## GdVO3 in No. 7
HSE06 results
computed least direct gap: 2.05 eV

## CsLiCuBr4 in P-1
HSE06 results
computed least direct gap: 2.13 eV

## BaSb2B4O12 in No. 15
HSE06 results
computed least direct gap: 5.69 eV
computed band gap with spin-orbit coupling: 5.49 eV
computed least direct gap with spin-orbit coupling: 5.69 eV

## Ca3BN3 in No. 123
HSE06 results
computed least direct gap: 1.34 eV
computed band gap with spin-orbit coupling: 1.32 eV

## BaZnZr2N4 in No. 63
HSE06 results
computed least direct gap: 1.60 eV
computed band gap with spin-orbit coupling: 1.49 eV

## Li2SeI6 in No. 148
HSE06 results
computed least direct gap: 2.31 eV
computed band gap with spin-orbit coupling: 1.97 eV
computed least direct gap with spin-orbit coupling: 2.03 eV

## tungsten(IV) selenide in No. 160
HSE06+D3 results
computed least direct gap: 2.26 eV
computed band gap with spin-orbit coupling: 1.09 eV
density: 9.97 g/cm³
energy above competing phases: -634 meV/atom
experimental value: WSe2 (2H, P63/mmc): density 9.35 g/cm³; WSe2 (P63/mmc): smallest direct gap 1.69 eV (0 K, reflectance of the A exciton); WSe2 (phase not stated): band gap 1.2 eV (indirect, bulk, p-type)

## K2BiInO4 in No. 10
HSE06 results
computed least direct gap: 3.36 eV
computed band gap with spin-orbit coupling: 2.37 eV
computed least direct gap with spin-orbit coupling: 3.06 eV

## Tl2PaTe3 in No. 12
HSE06 results
computed least direct gap: 2.08 eV

## Rb2NaMg2H7 in No. 139
HSE06 results
computed least direct gap: 4.36 eV
computed band gap with spin-orbit coupling: 4.22 eV

## Cs2AsTe3 in No. 14
HSE06 results
computed least direct gap: 1.51 eV

## CuMgAlTe3 in No. 4
r²SCAN+rVV10 results
computed least direct gap: 1.86 eV